## NaCaRh2In2 in #11
r2SCAN meta-GGA results
shear modulus: 20 GPa
Young's modulus: 55 GPa

## Na2CuTaS4 in #121
r2SCAN meta-GGA results
density: 4.30 g/cm³
energy above competing phases: 71 meV/atom
cohesive energy: 4.30 eV/atom

## TaWCo6 in #187
PET-OMat-S (machine-learned potential) results
formation energy: -0.18 eV/atom

## TaCo2Ag in P4/mmm
MACE-MPA-0 (machine-learned potential) results
elastic constant C44: 119.8 GPa
Poisson's ratio (Hill average): 0.327
longitudinal speed of sound in a polycrystal: 5.068 km/s
transverse speed of sound in a polycrystal: 2.568 km/s
elastic Debye temperature: 358.5 K

## ScAs2P3 in P21/m
r2SCAN meta-GGA results
density: 3.98 g/cm³
cohesive energy: 3.81 eV/atom

## TiWGe2 in #99
PET-MAD-S 1.6 (machine-learned potential) results
bulk modulus: 150 GPa

## TaSeCl3 in #64
r2SCAN+rVV10 results
density: 4.73 g/cm³
energy above competing phases: 86 meV/atom
cohesive energy: 4.33 eV/atom

## LaGd2Al4 in #71
r2SCAN meta-GGA results
density: 5.20 g/cm³
energy above competing phases: 58 meV/atom
cohesive energy: 4.22 eV/atom
states at Fermi level: 0.67 per eV per atom

## KMn2CuAs2 in #109
r2SCAN meta-GGA results
largest altermagnetic splitting: 0.49 eV
mean altermagnetic splitting: 0.136 eV
lead of the best altermagnetic order over the best other: 4.2 meV per magnetic atom

## TiOs in #221, on the lattice of HfOs
DFT (PBEsol) results
density of states within about 0.2 eV of the Fermi level: 0.196 states/eV per atom
mean Fermi velocity: 6.294 10⁵ m/s

## CsK2Bi in #225
r2SCAN meta-GGA results
formation energy: -0.53 eV/atom

## Hf3Mo2C4 in #164
r2SCAN meta-GGA results
net magnetic moment: 0.00 μB/atom

## K4Tl2O3 in #12
r2SCAN meta-GGA results
density: 4.93 g/cm³
cohesive energy: 2.89 eV/atom

## CsPbF3 in #99
r2SCAN+rVV10 results
volume: 21.9 Å³/atom
experiment: CsPbF3 (Pm-3m): volume = 22.12 Å³/atom (diffraction)

## VTe2, free-standing 2D crystal, two layers, turned 180°, Te over V
rev-vdW-DF2 results
remark: doubtful
density of states within about 0.2 eV of the Fermi level: 0.313 states/eV per atom
spin polarisation near the Fermi level: -18.86 %

## hcp La
DFT (PBEsol) results
lowest optical phonon at the zone centre (negative if imaginary): 33.24 cm⁻¹

## Tl2PbS2 in #166
r2SCAN meta-GGA results
volume: 29.5 Å³/atom

## ScAl in Cmcm
r2SCAN meta-GGA results
remark: the magnetic order is undecided
net magnetic moment: 0.21 μB/atom

## CuInBr4 in #112
HSE06 hybrid DFT results
calculated band gap: 2.57 eV

## gallium-doped germanium grown at 900 °C with a dopant concentration of 10^20.62 cm⁻³
r2SCAN results
log10 of the holes per cm³: 20.62
log10 of the solubility per cm³: 20.94

## Tl3BaBr5 in #19, gap: HSE06
the Bethe-Salpeter equation (on r2SCAN's bands, from HSE06's gap) results
photon energy of the first bright exciton (counted from HSE06's gap): 3.70 eV

## Mn5Fe2S8 in #111
r2SCAN meta-GGA results
magnetisation with spins free to turn: 0.48 T
lead of the lowest order, collinear or not, over parallel spins: 311 meV per magnetic atom

## Si: silicon with 1 C, 1 O, 1 Si and 1 H added, structure 779ead
r2SCAN meta-GGA results
energy from the start: -4.06 eV

## K2Pd5Se6 in #164
r2SCAN meta-GGA results
density: 6.17 g/cm³
energy above competing phases: 92 meV/atom
cohesive energy: 3.46 eV/atom
states at Fermi level: 0.22 per eV per atom

## Li2Cl3 in #12
r2SCAN meta-GGA results
electronic permittivity by r2SCAN: 2.99

## InAl2PAs2 in #119
DFT (PBEsol) results
mean electron effective mass: 0.11 m_e

## ilmenite-type MgSnO3, -0.75% uniaxial strain along [0001]
DFT (PBEsol) results
calculated band gap: 2.71 eV
experiment: MgSnO3 (phase not stated): optical gap = 3.38 eV (film, direct allowed, spray-deposited from 1:1 Mg:Sn solution, annealed at 500 C, Tauc plot)

## TiO2 in #227, no spin
r2SCAN+U results
volume: 12.3 Å³/atom
experiment: TiO2 (P42/mnm): volume = 10.41 Å³/atom (diffraction)

## AlIn2P2As in #119
DFT (PBEsol) results
remark: doubtful
mean electronic relative permittivity: 11.23
long-wavelength refractive index (mean over directions): 3.351

## K2MnVCl6 in #225
r2SCAN+U results
formation energy: -1.86 eV/atom

## Pb2Sn2S3I2 in #164
r2SCAN+rVV10 results
density: 6.16 g/cm³
energy above competing phases: 71 meV/atom
cohesive energy: 3.37 eV/atom

## antifluorite Rb2Te
DFT-LDA results
calculated smallest direct gap: 2.140 eV